When Li4CaB10O16(OH)4 (Pnc2) is calculated with DFT (r2SCAN), the bulk elastic modulus is 68 GPa.

When Zr2MoAu (P4/mmm) is calculated with DFT (PBEsol), the bulk elastic modulus is 155 GPa.

We ran MACE-MPA-0 (machine-learned potential) on Hf3NiRh2 (P4/mmm) and found that its bulk elastic modulus is 156 GPa.

When ErWB4 (P6/mmm) is calculated with DFT (r2SCAN), the bulk elastic modulus is 251 GPa.

When pyrochlore samarium stannate is calculated with DFT (r2SCAN), the bulk elastic modulus is 185 GPa. Measurements on Sm2Sn2O7 (Fd-3m) find a bulk modulus of 193.8 GPa (powder, ultrasonic resonance).

We ran PET-OMAD-S+D3(BJ) (machine-learned potential) on La2SiBr2 (P-3m1) and found that its bulk elastic modulus is 31 GPa.

We ran DFT (r2SCAN) on Cr2RuN (R3m) and found that its bulk elastic modulus is 213 GPa.

We ran DFT (PBEsol) on TiNbC (I41md) and found that its bulk elastic modulus is 189 GPa.

When C6H5O4N3 (P-1) is calculated with r2SCAN+rVV10, the bulk elastic modulus is 17 GPa.

When CsKGe2H6 (Pm) (on the lattice of RbKGe2H6) is calculated with hybrid DFT (HSE06), the bulk elastic modulus is 15 GPa.

We ran DFT (r2SCAN) on Sc8Ru2Zn (Imm2) and found that its bulk elastic modulus is 82 GPa.

We ran DFT (r2SCAN) on LiBe4P3 (R-3m) and found that its bulk elastic modulus is 73 GPa.

When MgZnO2 (P3m1) (1 + 1 superlattice) is calculated with rigid-ion Morse (force field), the bulk elastic modulus is 134 GPa.

When Mn3SiO4F2 (Pnma) is calculated with r2SCAN+U, the bulk elastic modulus is 117 GPa.

When TiSn3S8 (P3m1) is calculated with SevenNet-l3i5+D3(BJ) (machine-learned potential), the bulk elastic modulus is 39 GPa.

We ran DFT (r2SCAN) on Ba3Lu2Mg2Zn3O11 (F-43m) and found that its bulk elastic modulus is 107 GPa.

We ran DFT (r2SCAN) on Ba7Cu3H17 (P31c) and found that its bulk elastic modulus is 32 GPa.

When TiNb2Al (P42/mmc) is calculated with MACE-MPA-0 (machine-learned potential), the bulk elastic modulus is 137 GPa.

When Tb3Tl5 (Cmcm) is calculated with DFT (r2SCAN), the bulk elastic modulus is 62 GPa.

We ran DFT (r2SCAN) on Ag7Cd (Fmmm) and found that its bulk elastic modulus is 100 GPa.

When Ba3Al3P5 (R-3c) is calculated with r2SCAN+rVV10, the bulk elastic modulus is 45 GPa.

We ran PET-OMat-S (machine-learned potential) on GaAlAsSb (P3m1) and found that its bulk elastic modulus is 54 GPa.

We ran PET-OMAD-S (machine-learned potential) on CdHg2Zn2Se5 (Imm2) and found that its bulk elastic modulus is 55 GPa.

We ran r2SCAN+rVV10 on NiPdTaTe3 (P21/m) and found that its bulk elastic modulus is 36 GPa.